BaSb2Te4 in Pnma, no spin by HSEsol -> volume 34.1 Å³/atom
CsLiSO4 in #62 by SCAN -> volume 15.9 Å³/atom; vs measured: volume 16.19 Å³/atom (diffraction)
Sr4Mg3F14 in #189 by DFT-r2SCAN -> volume 13.2 Å³/atom
La5BiTe5 in C2/m by r²SCAN+rVV10 -> volume 37.0 Å³/atom
BiSnCl5 in #2 by r²SCAN+rVV10 -> volume 25.7 Å³/atom
Ni4Cu7Zn in #2 by DFT-r2SCAN -> volume 11.2 Å³/atom
FeRu4Ir4 in #139 by DFT-r2SCAN -> volume 13.7 Å³/atom
La2Ni8AlSi in Immm by DFT-PBEsol -> volume 14.1 Å³/atom